Computed values

| formula | symmetry | system | method | remark | result | measured |
|---|---|---|---|---|---|---|
| amorphous Hf0.7Ge0.3O2 on GaN | - | - | r²SCAN | a learned potential made the glass | mass density of the insulator 7.316 g/cm3; electronic dielectric constant of the gate insulator 3.675 | - |
| γ-GaSe | No. 160 | - | r2SCAN+rVV10 | - | compression modulus 32 GPa | GaSe (P-6m2): bulk modulus = 28.6 GPa (the Reuss average, which is a lower bound, from measured elastic constants) |
| β-cristobalite SiO2 | No. 122 | +1.2% biaxial strain in the (100) plane | SCAN+rVV10 | - | hole conductivity effective mass (directional harmonic mean) 3.241 m0; elastic strain energy 1.110 meV per atom; mean in-plane normal stress in the tension-positive convention 1.315 GPa | - |
| La4AsTe2Se | No. 10 | - | r2SCAN+rVV10 | - | reflectance at 450 nm 23 %; reflectance at 550 nm 19 %; reflectance at 633 nm 12 %; reflectance at 650 nm 11 % | - |
| AgInTe2 | No. 115 | hole carriers | r2SCAN with spin–orbit coupling | The undoped crystal's own electrons and holes change the coefficient by 10 μV/K or more up to 10¹⁸ per cm³ at 300 K, up to 10¹⁹ at 600 K and up to 10²⁰ at 900 K, and the second set's often at heavier doping and lower temperature too. Those values, of which some even have their sign reversed, hang on the gap, and on giving electrons and holes the same relaxation time. r2SCAN usually makes a gap too narrow. HSE06 gives these bands a gap of 0.45 eV | maximum S²σ/τ at 300 K for abs(S) ≥ 100 μV/K 5.1 ×10¹⁰ W/(m K² s); maximum S²σ/τ at 600 K for abs(S) ≥ 100 μV/K 18 ×10¹⁰ W/(m K² s) | - |
| Hf2AlGe3 | No. 38 | - | r²SCAN | metallic, and in good metals electrons carry most of the heat | B/G ratio 1.46; speed of longitudinal sound waves 4.96 km/s; transverse sound velocity 2.97 km/s; Debye sound velocity vD 3.28 km/s; TD 376 K; amorphous limit of the lattice thermal conductivity 0.89 W/(m K) | - |
| langasite-type La3Ga5ZrO14 | - | at 600 K | r²SCAN | - | cubic anharmonic force as a percentage of the harmonic force at classical thermal displacements 23; percentage of the inverse lifetime of heat-carrying phonons due to four-phonon collisions 25; coherences' conductivity κC as a percentage of total lattice thermal conductivity 65 | - |
| Cs3NbF7 | Cm | - | HSE | - | theoretical VBM–CBM gap 2.18 eV | - |